Computed values

amorphous HfAl2O5, Lu on Hf's site, mean over sites, Fermi level at the valence band's top, against hcp Lu and hcp Hf | r²SCAN (remark: the same calculation in HSE06 failed its lab check; a learned potential made the glass) | defect formation energy E_f in the 0 charge state 2.34 eV | defect formation energy E_f in the -1 charge state 2.62 eV
ZnIn₂Te₂Se₂ (C2, monoclinic), at 600 K | r2SCAN+rVV10 | a-axis phonon thermal conductivity κ_ph 2.2 W/(m K) | lattice thermal conductivity along [010] 1.8 W/(m K) | lattice thermal conductivity along the c axis 1.9 W/(m K)
sodium tin oxide (Na₂SnO₃) (C2/c, monoclinic) | GW (G₀W₀@r2SCAN) | calculated E_g^dir 5.35 eV | QP weight at the VBM 0.77 | Z(CBM) 0.84 | calculated E_g (with SOC) 5.28 eV | calculated E_g^dir (with SOC) 5.35 eV [lab value: band gap = 4.2 eV (powder, diffuse reflectance at room temperature)]
IrRu3 (Cmmm) | GGA-PBEsol | λ_e-ph 0.591 | electronic MFP λ_e (T = 300 K) 6.500 nm
titanium nickel rhodium germanide (TiNiRhGe) (I4̄m2, tetragonal) | r²SCAN | Drude plasma frequency 1.77 eV | v_F,rms 3.40 ×10⁵ m/s | product of resistivity and mean free path 59.1 ×10⁻¹⁶ Ω m² | ħω_p,min 1.35 eV | ħω_p (max) 2.39 eV | ρ × λ (best axis) 37.3 ×10⁻¹⁶ Ω m²
LuAu2 (I4/mmm) | r²SCAN | shear modulus of elasticity 48 GPa | Young's modulus 127 GPa
zirconium iridium germanide (ZrIrGe) (Pnma, orthorhombic) | r²SCAN | average interband contribution to Im(ε) in the 800–2500 nm range 19
Mo₃S₃Se₂Te (Cm, monoclinic) | r2SCAN+D3(BJ) | V/N 20.1 Å³/atom
Ba₃In₂O₅Cl₂ (I4/mmm, tetragonal) | HSE | optical permittivity ε_opt 3.69 | n 1.92 | optical anisotropy Δn 0.046 | reflectance in the transparent region below the gap 0.100 | electronic polarisability 25.7 Å³ per formula unit
lanthanum chromium carbide (LaCr₄C₄) (I4/m, tetragonal) | r²SCAN | nearest-neighbour Cr–C distance 1.94 angstrom | nearest-neighbour La–C distance 2.74 angstrom
BaAg6Zn6 (Immm) | r²SCAN | absorption cross section per particle volume (C_abs/V) for a small sphere immersed in water, 400 to 700 nm 19 μm²/μm³ | absorption cross section per particle volume (C_abs/V) for a small sphere immersed in water, 700 to 1350 nm 2.8 μm²/μm³
chalcopyrite MgSiAs₂, Sb-on-Si substitution, 1 in 16 | DFT-LDA (remark: doubtful: it includes the strain energy of another functional's geometry) | substitution energy E_sub 1.58 eV
K₁₂SiTe₃F₁₀ (Im3̄m, cubic) | DD-RSH-CAM | calculated E_g (DD-RSH-CAM) 4.93 eV
P4/mmm NbRu(111) on Pm-3m CoAl(110) | r2SCAN+rVV10 | ideal work of separation (W_sep) 4.61 J/m² | shortest film–substrate distance 2.34 angstrom | contact potential difference (CPD) -0.566 eV
Ti2TaMo2 (R-3m) | r²SCAN | average Bader charge of Ti 1.10 e | average Bader charge of Ta 0.03 e | average Bader charge of Mo -1.12 e
TaAl (P-6m2) | r²SCAN | in-plane ρλ product 8.890 10⁻¹⁶ Ω m² | out-of-plane (c-axis) ρλ product 27.21 10⁻¹⁶ Ω m²